Simulation summary

formula & space group & system & functional & remark & result & measured \\
\hline
La3AlTiS7 & P63 & - & r²SCAN shifted to the HSE06 gap & - & theoretical onset above band gap 0.05 eV; onset of direct absorption at 10 per μm 1.30 eV; direct absorption at 589 nm 0.36 per μm; efficiency of an ideal solar cell 0.5 μm thick by direct absorption 25.9 % & - \\
BaAgSb & P63/mmc & - & PET-MAD-S 1.6 (machine-learned potential) & - & volume 31.7 Å³/atom & volume = 30.99 Å³/atom (diffraction) \\
Eu2YTaO6 & P21/c & - & DFT (r2SCAN) & - & field gradient Vzz (Eu) -10.8 ×10²¹ V/m²; field gradient's asymmetry (Eu) 0.19; quadrupole coupling size (Eu) 235 MHz; highest NQR line (Eu) 70.0 MHz; field gradient Vzz (Y) 1.78 ×10²¹ V/m²; field gradient's asymmetry (Y) 0.31 & - \\
(11-20)-oriented MgLaCuP2 surface & P3m1 & film thickness 8.2 Å & hybrid DFT (HSE06) & - & surface energy 0.94 J/m2 & - \\
KHoS2(10-14) grown on SrMg2As2(0001) & - & - & r²SCAN+rVV10 with HSE06 band edges & 4f levels left out & valence offset (film less substrate) -1.58 eV; conduction offset (film less substrate) -0.25 eV & - \\
CdGeP2 chalcopyrite & - & - & DFT (r2SCAN) & - & formation energy -0.17 eV/atom & formation enthalpy = -97.2 kJ/mol \\
Ba2HfSe2S2 & I4/mmm & Ba vacancy & r²SCAN+rVV10 with HSE06 band edges & further charges may be stable & unpaired electrons (charge +4) 0.00; unpaired electrons (charge +3) 1; unpaired electrons (charge +2) 0.00; unpaired electrons (charge -2) 0.00 & - \\
LiMg3Ti2B12 & P6mm & - & DFT (r2SCAN) & - & formation energy -0.46 eV/atom & - \\
Cs2Bi2V2WO12 & C2/c & - & G0W0@r²SCAN (with r²SCAN's spin-orbit coupling added) & - & theoretical least direct gap by G0W0 with spin-orbit coupling 4.80 eV; theoretical excess of the least direct gap over the band gap by G0W0 with spin-orbit coupling 0.00 eV & - \\
MnFe3 & Pm-3m & - & DFT (r2SCAN) & without LO-TO splitting & highest zone-center phonon 312 cm-1 & - \\
Cu3VTe2S2 & Cmm2 & for T = 600 K & DFT (r2SCAN) & - & lattice thermal conductivity within one 100 nm grain (a) 2.4 W/(m K); lattice thermal conductivity within one 100 nm grain (b) 2.1 W/(m K); lattice thermal conductivity within one 100 nm grain (c) 1.9 W/(m K) & - \\
Pb3Sn3Se2Te4 & C2/m & (010) plane strained biaxially by -1.5% & DFT (PBEsol) & - & volume 30.0 Å³/atom & - \\
Ni3AuN & Pm-3m & - & DFT (r2SCAN) & - & colour CIELAB (L*) 68; colour CIELAB (b*) 1; colour CIELAB (C*) 2 & - \\
ScHfGe2 & Amm2 & - & DFT (r2SCAN) & - & states at Fermi level with spin-orbit coupling 0.34 per eV per atom & - \\
BaAu2BiSb & P21/m & - & r²SCAN+rVV10 & - & permittivity at 633 nm (ε1) 0.52; permittivity at 633 nm (ε2) 17 & - \\
FeGeOTe & P212121 & - & DFT (r2SCAN) & - & electron mass (along c) 0.12 m_e; electron mass (along b) 0.24 m_e; electron mass (along a) 0.70 m_e & - \\
ordered Hf0.8Ti0.2C & R-3m & compare: mixture & LDA against the same mixture relaxed again & - & energy in LDA above the mixture of its competing phases 28 meV per atom & - \\
chalcopyrite CuBSe2 & - & Br on the Se site, under the most favorable growth conditions for the defect & r²SCAN with HSE06 band edges & - & formation energy with Fermi level at valence band top (charge +1) 1.28 eV; formation energy with Fermi level at valence band top (charge 0) 2.48 eV; formation energy with Fermi level at valence band top (charge -1) 4.29 eV & - \\
ScMgIrPt & F-43m & - & DFT (r2SCAN) & - & mean Bader basin volume (Sc) 9.3 Å³; mean Bader basin volume (Mg) 5.1 Å³; mean Bader basin volume (Ir) 25.1 Å³; mean Bader basin volume (Pt) 24.6 Å³ & - \\
ordered Mg0.5Cd0.25Zn0.25O & Cm & (001) plane strained biaxially by -0.5% & hybrid DFT (HSE06) & - & theoretical smallest direct gap 2.973 eV & - \\
Ta2Pd9Cu & P4/mmm & - & DFT (r2SCAN) & - & interband ε2 (3 eV) 23; interband ε2 (5 eV) 6.9 & - \\
Hf7As2P2 & Imm2 & - & DFT (r2SCAN) & - & volume 18.7 Å³/atom & - \\
K2CuTaSe4 & Fddd & - & r²SCAN+rVV10 & - & rms displacement at 298 K (Ta, a) 0.096 Å; rms displacement at 298 K (Ta, b) 0.120 Å; rms displacement at 298 K (Ta, c) 0.118 Å; rms displacement at 298 K (Se, a) 0.129 Å; rms displacement at 298 K (Se, b) 0.157 Å; rms displacement at 298 K (Se, c) 0.154 Å & - \\
Bi2CuScSe5 & Cmc21 & - & r²SCAN+rVV10 shifted to the HSE06 gap & - & refractive index at long wavelengths 3.40; electronic permittivity 11.6; refractive index at 589 nm 4.30; birefringence at long wavelengths 0.078; birefringence at 589 nm 0.171; onset of direct absorption at 1 per μm 1.60 eV & - \\
Zn3GaAl & C2/m & - & DFT (r2SCAN) & - & reflectance (450 nm) 85 %; reflectance (550 nm) 83 %; reflectance (633 nm) 83 %; reflectance (650 nm) 82 % & - \\
MgGeP2O8 & C2/m & ε_[001] = +2%, uniaxial & HSE06+BSE & - & binding energy of the lowest direct exciton 0.851 eV; refractive index at 589 nm with excitons 1.778 & - \\
ZrMn2 & P63/mmc & - & DFT (r2SCAN) & - & vibrational free energy (50 K) 33 meV/atom; vibrational free energy (100 K) 31 meV/atom; vibrational free energy (200 K) 15 meV/atom; vibrational free energy (298 K) -12 meV/atom; vibrational free energy (600 K) -136 meV/atom; vibrational free energy (1000 K) -360 meV/atom & - \\
MgMn4Pd5 & Pmmm & - & DFT (r2SCAN) & - & formation energy -0.57 eV/atom & - \\
CaRhSn2 & Cmcm & - & DFT (r2SCAN) & - & plasma frequency 4.14 eV; rms Fermi velocity 6.46 ×10⁵ m/s; resistivity times mean free path 19.6 ×10⁻¹⁶ Ω m²; lowest plasma frequency 3.63 eV; highest plasma frequency 4.82 eV; resistivity times mean free path along best axis 14.9 ×10⁻¹⁶ Ω m² & - \\
TaZn2 & Fd-3m & - & DFT (r2SCAN) & - & permittivity at 633 nm (ε1) 0.27; permittivity at 633 nm (ε2) 18 & - \\
amorphous La66Hf22Ba12 oxide & - & - & r²SCAN with HSE06's shift & a learned potential made the glass & theoretical Tauc gap 4.876 eV; refractive index at 633 nm 2.032 & - \\
amorphous Ta0.81Pb0.19O2.215 & - & - & DFT (r2SCAN) & a learned potential made the glass & static dielectric constant 20.667 & - \\